Simulation summary

With r²SCAN+rVV10 with HSE06 band edges, we obtain for a D8m W₅Si₃(110)/cubic GaSb(110) Schottky contact (remark: this method failed a lab check: a barrier's change between two metals on one substrate) an electron barrier of 0.37 eV and a hole barrier of 0.24 eV.

Calculations on Zr₆ZnC₄ in Cmcm with r2SCAN meta-GGA yield a bulk modulus of 172 GPa.

Calculations on HfPd in Cmcm with PET-OMat-S (machine-learned potential) yield a formation energy of -0.68 eV/atom. Measurements on it find a formation enthalpy of -134.8 kJ/mol (high-temperature mixing calorimetry at 1400 K).

Calculations on LiYZnP₂ in P3m1 with r²SCAN shifted to the HSE06 gap yield a refractive index at long wavelengths of 3.24, an electronic permittivity of 10.5, a refractive index at 589 nm of 4.13, a birefringence at long wavelengths of 0.032, a birefringence at 589 nm of 0.103 and an onset of direct absorption at 1 per μm of 2.17 eV.

Calculations on antiperovskite Mn₃PdN with r2SCAN meta-GGA yield an absorption of a small sphere in water (400 to 700 nm) of 15 μm²/μm³ and an absorption of a small sphere in water (700 to 1350 nm) of 6.6 μm²/μm³.

Calculations on LaMn₂AlGaGe in P4mm with PBEsol+DMFT yield a largest lasting moment of a d shell in the paramagnet of 1.292 μB, a largest instantaneous moment of a d shell of 2.305 μB and a mass enhancement of the quasiparticles of 2.655.

With r²SCAN+rVV10, we obtain for Pnnm CaCl2(110) on R-3m BaGeF6(11-20) a work of separation of 0.306 J/m², a shortest distance across of 2.38 Å and an interface dipole of 0.798 eV.

Calculations on PdRh₂Te₄ in C2/m with r2SCAN meta-GGA yield an absorption of a small sphere in water (400 to 700 nm) of 20 μm²/μm³ and an absorption of a small sphere in water (700 to 1350 nm) of 4.9 μm²/μm³.